compound & symmetry & case & theory & remark & volume [Å³ per atom] & measured \\
\hline
quartz (SiO2) & P3221, #154 & - & SCAN+rVV10 & - & 12.3 & volume 12.58 Å³/atom (diffraction) \\
Pt3Ta & P63/mmc, #194 & no spin & r²SCAN & - & 15.6 & Pt3Ta (Pmmn): volume 15.39 Å³/atom (diffraction) \\
SnPbSe2 & P4/mmm, #123 & - & r²SCAN+rVV10 & - & 27.9 & - \\
Ga2ZnCo9 & P4/mmm, #123 & - & PBEsol & - & 11.0 & - \\
In2Ge2O7 & Fd-3m, #227 & - & HSE06 & - & 10.4 & In2Ge2O7 (C2/m): volume 12.73 Å³/atom (300 K, diffraction) \\
FeAl2O4 & I41/amd & - & r²SCAN+U & - & 9.7 & FeAl2O4 (Fd-3m): volume 9.69 Å³/atom (diffraction) \\
Sc4Ag3Zn & P4/mmm & - & PBEsol & - & 19.0 & - \\
Ti2WAl9 & Fmmm & - & EAM (force field) & doubtful: it relaxed to a cell whose proportions differ from the given one's by over 8% & 16.8 & - \\
In2ZnMgSr & I-4m2, #119 & - & r²SCAN & - & 26.0 & - \\
In6CdZn2W3 & Fmmm, #69 & - & HSE06 & - & 18.4 & - \\
Y2Pd3Au3 & R32 & - & r²SCAN & - & 19.1 & - \\
tellurohauchecornite (Ni9BiTeS8) & - & - & r²SCAN & - & 15.1 & - \\